DFT results

compound & space group & case & theory & atomic volume [Å3/atom] & measured \\
\hline
Li3MnSbO6 & C2 & - & r²SCAN+U & 10.0 & - \\
Hg2GaTe3I & Pmn21 & - & r²SCAN+rVV10 & 34.6 & - \\
C14H8O4 & P21/c & - & r²SCAN+rVV10 & 9.2 & - \\
LaNiSb2 & I4/mmm & - & r2SCAN & 24.7 & - \\
LuOs2Ge2 & I4/mmm & - & r2SCAN & 17.4 & - \\
InGa3N4 & R3m & - & PBEsol & 12.4 & - \\
V9Nb2 & C2/m & at 9 GPa & PBEsol & 13.2 & - \\
NaLi5Cl6 & C2/m & - & r2SCAN & 17.7 & - \\
Mg2ZnCdTe4 & I-4 & - & r2SCAN & 32.7 & - \\
Li2RhGa & F-43m & - & PET-OMAD-S (machine-learned potential) & 12.9 & volume = 13.72 Å³/atom (diffraction) \\
CsRbPdSe2 & C2/m & - & BEEF-vdW & 33.1 & - \\
CsCl2F & P4/mmm & - & r²SCAN+rVV10 & 29.5 & - \\